Computed values

## cubic KAl<sub>6</sub> (space group Pm-3m)
PBEsol results
average DOS within approximately ±0.2 eV of the Fermi level: 0.605 states/eV per atom
elastic stiffness c11: 60.05 GPa
elastic stiffness c12: 15.79 GPa
elastic stiffness c44: -0.09 GPa

## Nb5Mo3 (space group P4/mmm)
HSE12s results
average DOS within approximately ±0.2 eV of the Fermi level: 0.742 states/eV per atom

## Y2TeS (space group P63/mmc), (11-20) surface, 10.0 Å film
r2SCAN results
average DOS within approximately ±0.2 eV of the Fermi level: 0.600 states/eV per atom

## Cu3Au-type CrPt<sub>3</sub>
PBEsol results
average DOS within approximately ±0.2 eV of the Fermi level: 1.185 states/eV per atom
average electron speed at the Fermi level: 3.251 10⁵ m/s
spin polarization near the Fermi level: 56.51 %
largest on-site spin moment: 2.648 μ_B
magnetocrystalline anisotropy energy (MAE, easy axis positive): 0.000 meV/atom
K<sub>MCA</sub> (> 0 for an easy axis): 0.000 MJ/m³
expt.: ordered moment = 2.22 μB (for Cr, 300 K, ordered alloy)

## beta-TiIr (space group Pm-3m)
LDA results
average DOS within approximately ±0.2 eV of the Fermi level: 1.681 states/eV per atom

## Sc6RuSe2 (space group P-62m), at 3 GPa
r2SCAN results
average DOS within approximately ±0.2 eV of the Fermi level: 0.889 states/eV per atom

## VAu5As (space group P4/mmm), on the lattice of VPd5As
PBEsol results
average DOS within approximately ±0.2 eV of the Fermi level: 0.714 states/eV per atom
spin polarization near the Fermi level: 36.44 %
largest on-site spin moment: 2.042 μ_B
K<sub>MCA</sub> (> 0 for an easy axis): 2.911 MJ/m³
atomic orbital magnetic moment (most magnetic element): 0.060 μ_B

## Sr3GaO (space group Pm-3m)
PBEsol results
average DOS within approximately ±0.2 eV of the Fermi level: 1.024 states/eV per atom
polycrystalline shear modulus in the Voigt-Reuss-Hill approximation: 20.24 GPa
E<sub>Hill</sub>: 52.45 GPa
elastic stiffness c11: 57.08 GPa
elastic stiffness c12: 35.68 GPa
elastic stiffness c44: 30.97 GPa

## cubic Ba<sub>2</sub>RuFeO<sub>6</sub> (space group Fm-3m)
PBEsol+SOC results
average DOS within approximately ±0.2 eV of the Fermi level: 0.820 states/eV per atom
largest on-site spin moment: 3.724 μ_B
maximum on-site orbital magnetic moment (absolute value): 0.045 μ_B

## tetragonal Ti<sub>2</sub>InGe (space group P4/mmm)
LDA results
average DOS within approximately ±0.2 eV of the Fermi level: 0.549 states/eV per atom
average electron speed at the Fermi level: 3.729 10⁵ m/s

## orthorhombic Y<sub>4</sub>NiGa<sub>3</sub> (space group Imm2)
PBEsol results
average DOS within approximately ±0.2 eV of the Fermi level: 0.877 states/eV per atom

## MgIrP (space group P-6m2)
HSE06 results
average DOS within approximately ±0.2 eV of the Fermi level: 0.376 states/eV per atom

## tetragonal La<sub>2</sub>SbO<sub>2</sub> (space group I4/mmm)
PBEsol results
average DOS within approximately ±0.2 eV of the Fermi level: 0.173 states/eV per atom

## Cu2HfP2 (space group P-3m1), at 8 GPa
r2SCAN+rVV10 results
average DOS within approximately ±0.2 eV of the Fermi level: 0.104 states/eV per atom

## tetragonal TiCo<sub>2</sub>Sn (space group P4/mmm), (001) plane strained biaxially by -1%
LDA results
average DOS within approximately ±0.2 eV of the Fermi level: 1.006 states/eV per atom
average electron speed at the Fermi level: 1.855 10⁵ m/s
spin polarization near the Fermi level: -23.70 %
largest on-site spin moment: 0.599 μ_B
expt.: unstrained TiCo2Sn (Fm-3m): ordered moment = 1.03 μB (for Co, Moment per Co)

## ZrTiAg, slab model of the (101) surface, approximately 10 Å thick, with Zn on the outermost Ag sites
r2SCAN results
average DOS within approximately ±0.2 eV of the Fermi level: 0.850 states/eV per atom
spin polarization near the Fermi level: 10.14 %
largest on-site spin moment: 1.057 μ_B

## cubic Cr<sub>3</sub>Sn (space group Pm-3n)
mTASK results
average DOS within approximately ±0.2 eV of the Fermi level: 0.854 states/eV per atom

## rhombohedral AgAl<sub>4</sub> (space group R-3m)
r2SCAN+rVV10 results
average DOS within approximately ±0.2 eV of the Fermi level: 0.322 states/eV per atom

## tetragonal TiMnPt<sub>2</sub> (space group P4/mmm), keeping the ZrMnPt<sub>2</sub> lattice
PBEsol+SOC results
remark: doubtful
average DOS within approximately ±0.2 eV of the Fermi level: 0.697 states/eV per atom
largest on-site spin moment: 3.211 μ_B
maximum on-site orbital magnetic moment (absolute value): 0.041 μ_B

## hexagonal Hf<sub>2</sub>V<sub>3</sub>Fe(10-10) surface (space group P6<sub>3</sub>/mmc), d<sub>slab</sub> = 13.3 Å
HSEsol results
average DOS within approximately ±0.2 eV of the Fermi level: 0.500 states/eV per atom

## cubic PdSnSb (space group F-43m), keeping the NiSnSb lattice
BLYP results
average DOS within approximately ±0.2 eV of the Fermi level: 0.576 states/eV per atom
average electron speed at the Fermi level: 7.484 10⁵ m/s

## Pt2NiSi3 (space group R3m), -3% biaxial strain in the (11-20) plane, other dimensions held
PBEsol results
average DOS within approximately ±0.2 eV of the Fermi level: 0.393 states/eV per atom
energy difference ΔE with respect to the unstrained lattice: 34.89 meV/atom
mean in-plane stress σ<sub>∥</sub> (positive = tensile): -13.23 GPa

## trigonal SiGe<sub>2</sub>C (space group P3m1)
HSE06 results
average DOS within approximately ±0.2 eV of the Fermi level: 0.162 states/eV per atom

## tetragonal Ta<sub>2</sub>Ru<sub>3</sub>Al(101) surface (space group P4/mmm), d<sub>slab</sub> = 5.9 Å
r2SCAN results
average DOS within approximately ±0.2 eV of the Fermi level: 0.717 states/eV per atom